Simulation summary

- CaFe3Ti4O12 in #204: HSE maximum magnitude of the atomic-sphere moment μ(Fe) 3.43 μ_B; vs measured: ordered moment = 3.78 μB (for Fe, 1.5 K, neutron powder diffraction)
- Sc3Cu3Zn8 in #71: r²SCAN product of resistivity and electron mean free path along the least favourable axis 14.4 ×10⁻¹⁶ Ω m²
- Li2Pb(OH)6 in #14: r²SCAN volume per atom 9 Å3/atom
- LaCuO3 in Pbcm: r²SCAN ε(0) 14